CsCo$_2$F$_7$ (space group P4/mmm, no. 123) by r²SCAN+U -> highest magnetic moment on any atom 3.08 μ_B, magnetic polarization J 0.00 T, energy advantage of parallel spin alignment over the best alternative arrangement -171 meV per magnetic atom
RbGaSe$_2$ (space group C2/c, no. 15) by DFT-r2SCAN -> formation enthalpy -1.12 eV per atom
Tl$_6$UO$_{12}$ (space group R-3, no. 148), temperature: 300 by DFT-r2SCAN -> largest eigenvalue of κ$_{lat}$ (r2SCAN, phonon BTE, T = 300 K) 2.81 W/m-K, isotopically pure average lattice thermal conductivity at 300 K (r2SCAN, BTE) 2.42 W/m-K, mean relative phonon linewidth at 300 K (r2SCAN) 5.3 %, relative coherence contribution to the lattice thermal conductivity at 300 K (r2SCAN) 28 %, 4-phonon to total scattering rate ratio for heat-carrying modes (phonon BTE, r2SCAN, 300 K) 10 %, phonon mean-free-path at a normalised accumulated thermal conductivity of 0.5 at 300 K (Peierls–Boltzmann equation, r²SCAN) 24.3 nm
GeO$_2$ grown in a hydrogen ambient (10^0 bar, 900 °C, anion share 1) with Al at a doping level of 10^15.6 cm⁻³ and given a post-growth anneal at 650 °C by VASP (PBEsol) (remark: hydrogen from H2 or its compound with the anion, whichever gives it the lower chemical potential) -> acceptor binding energy 0.112 eV
CoPt$_2$ (space group Immm, no. 71) by DFT-r2SCAN -> D$_{calc}$ 17.65 g cm⁻³, formation energy ΔE$_{cp}$ relative to the most competing phases 51 meV atom⁻¹, atomization energy per atom 5.46 eV per atom, Fermi-level density of states 0.66 per eV per atom
HfIr$_2$Cu (space group Fm-3m, no. 225) by DFT-r2SCAN -> total magnetic moment per atom 0.00 μB per atom
Ga$_2$TeSe (space group R3m, no. 160), two-dimensional crystal, 2-layer-thick film by PET-MAD-S 1.6+D3(BJ) (machine-learned potential) -> energy of cleavage 0.31 J m-2
CsAlI4 (space group I41/a) by r²SCAN+rVV10 -> computed band gap 3.72 eV
CdI2-type TiCl$_2$ (space group P-3m1, no. 164) by DFT-r2SCAN -> formation enthalpy -1.80 eV per atom [measured: formation enthalpy -123.2 kcal/mol (CdI2 type, 298 K)]
Bi2Te2Se, sheet, two layers, parallel, Te over Se by PBE+D3(BJ) -> interlayer binding energy E$_b$ of the two sheets 0.427 J m-2
HAlO$_2$ (space group Pmn2$_1$, no. 31) by GLLB-SC -> computed direct band gap 9.622 eV
GeHCl2F (space group P21/c) by r²SCAN+D4 -> crystal lattice energy 46.6 kJ/mol
TaMoCo6 (space group P4/mmm) by DFT (LDA) (remark: doubtful) -> V/N 11.0 Å3/atom
zinc-blende AlAs by DFT-PBEsol -> V/N 22.8 Å3/atom [measured: volume 22.67 Å³/atom (diffraction)]
CaW$_2$O$_7$ (space group Cmc2$_1$, no. 36) by DFT-r2SCAN -> V/N 12.5 Å3/atom
Li$_2$AgAl$_5$ (space group P4/mmm, no. 123) by DFT-r2SCAN -> V/N 16.1 Å3/atom